DFT results

r²SCAN predicts that LaSbS₃ (No. 62) has a mean Bader basin volume (La) of 21.2 Å³, a mean Bader basin volume (Sb) of 20.1 Å³ and a mean Bader basin volume (S) of 25.8 Å³.
r²SCAN gives Rb₂Zn₃O₄ (rubidium zinc oxide) (No. 15) a density of 5.14 g/cm³, an energy above competing phases of -29 meV/atom and a cohesive energy of 3.46 eV/atom.
r2SCAN+rVV10 gives KCuInCl₅ (potassium copper indium chloride) (No. 15) a quadrupole coupling size (Cu) of 4.73 MHz, a highest NQR line (Cu) of 2.63 MHz, a field gradient Vzz (In) of 3.63 ×10²¹ V/m², a field gradient's asymmetry (In) of 0.25, a quadrupole coupling size (In) of 67.7 MHz and a highest NQR line (In) of 11.2 MHz.
r²SCAN predicts that PbMg₃SeTe₃ (No. 25) has a lowest optical phonon at the zone centre (negative if imaginary) of 30.89 cm⁻¹, a mean electronic relative permittivity of 5.658 and a long-wavelength refractive index (mean over directions) of 2.379.
r2SCAN+rVV10 predicts that LuBr₂Cl (No. 5) has an electron mass within layers of 0.89 m_e, an electron density of states mass of 1.1 m_e, an effective density of conduction states at 300 K of 2.8e+19 per cm³, a distance to the next conduction band of 0.35 eV, a hole mass of 1.7 m_e and a hole mass within layers of 3.5 m_e.
GGA-PBEsol predicts that Hf2TiCrN4 (Cmmm) has a density of states within about 0.4 eV of the Fermi level of 0.557 states/eV per atom, a spin polarisation near the Fermi level of 7.22 % and a largest spin moment on one atom of 1.708 μB.
r2SCAN+rVV10 predicts that C2/m NbAs2(001) on P63/mmc MnAs(10-10) has a work of separation of 1.93 J/m², a shortest distance across of 2.55 Å and a contact potential of -0.89 eV.
r2SCAN+U predicts that RhVO₄ (rhodium vanadium oxide) (No. 13) has a volume of 9.9 Å³/atom.
r2SCAN+rVV10 predicts that CsK₂Ag₃Sb₂ (cesium potassium silver antimonide) (No. 166) has a nearest neighbours (Ag–Sb) of 2.71 Å, a nearest neighbours (K–Sb) of 3.58 Å and a nearest neighbours (Cs–Sb) of 4.00 Å.
r²SCAN predicts that ScHf2Pd2 (P4/mbm) has a formation energy of -0.55 eV/atom.
GGA-PBEsol predicts that the V-Mo compound V₂Mo (No. 69) (remark: without LO-TO splitting) has a highest zone-center phonon frequency of 266 cm-1.
r²SCAN gives Ba₄Mg(CN₂)₄F₂ (No. 14) a calculated least direct gap of 4.20 eV.
Boltzmann equation in the hybrid HSE06 gives spinel CoCr₂O₄ (temperature: 300) (remark: without scattering by spins) a mean lattice thermal conductivity at 300 K by the Boltzmann equation in HSE06 of 54.83 W/(m K), a lattice thermal conductivity in its worst direction at 300 K by the Boltzmann equation in HSE06 of 54.83 W/(m K) and a ratio of the best direction's lattice thermal conductivity to the worst's at 300 K by the Boltzmann equation in HSE06 of 1.00.
r²SCAN gives SrCaSi₂ (strontium calcium silicide) (No. 38) an interband ε2 (3 eV) of 12 and an interband ε2 (5 eV) of 6.4.
PET-OMat-S (machine-learned potential) predicts that the V-Ru compound VRu (No. 123) has a formation energy of -0.22 eV/atom.
r²SCAN gives the Zr-Rh-Pt compound ZrRh₂Pt (No. 123) an energy given off on taking up N2 of 1.93 eV per molecule and a mass that the first step takes up as N2 of 0.9 %.
r²SCAN predicts that In3Al2GaN6 (C2/m) has a lowest optical phonon at the zone centre (negative if imaginary) of 135.4 cm⁻¹.
PBE+D3 predicts that green phase BaHo₂CuO₅ has a volume of 13.5 Å³/atom. In experiments on it, the volume is 13.67 Å³/atom (diffraction).
r2SCAN with HSE06 band edges gives antisite Zn on the Ge sublattice (Zn_Ge) in kesterite-type Ag₂ZnGeS₄ (in the growth that favours it most) a formation energy with Fermi level at valence band top (charge -2) of 3.46 eV.
r²SCAN predicts that Gd₂Ti₂O₇ (gadolinium titanium oxide) (No. 36) has a mean Bader charge (Gd) of 2.21 e, a mean Bader charge (Ti) of 2.29 e and a mean Bader charge (O) of -1.29 e.
r2SCAN+rVV10 predicts that Be₂C (beryllium carbide) (No. 225) has a volume of 6.7 Å³/atom. Experiment gives it a volume of 6.77 Å³/atom (diffraction).
r2SCAN+rVV10 gives a statistically disordered mixed crystal of GeSnSe (25% Ge) (No. 62) a mixing energy of 4.6 meV/atom, an interaction parameter of 0.049 eV per shared site, a density of 5.86 g/cm³ and a volume above Vegard's law of 0.3 %.
r2SCAN+rVV10 gives the Sr-Ca-Pt compound Sr₂CaPt (No. 63) a reflectance (450 nm) of 40 %, a reflectance (550 nm) of 60 %, a reflectance (633 nm) of 61 % and a reflectance (650 nm) of 60 %.
r2SCAN+rVV10 gives C₁₄H₁₅NO₄ (No. 2) a field gradient Vzz (N) of -6.85 ×10²¹ V/m², a field gradient's asymmetry (N) of 0.06, a quadrupole coupling size (N) of 3.38 MHz and a highest NQR line (N) of 2.59 MHz.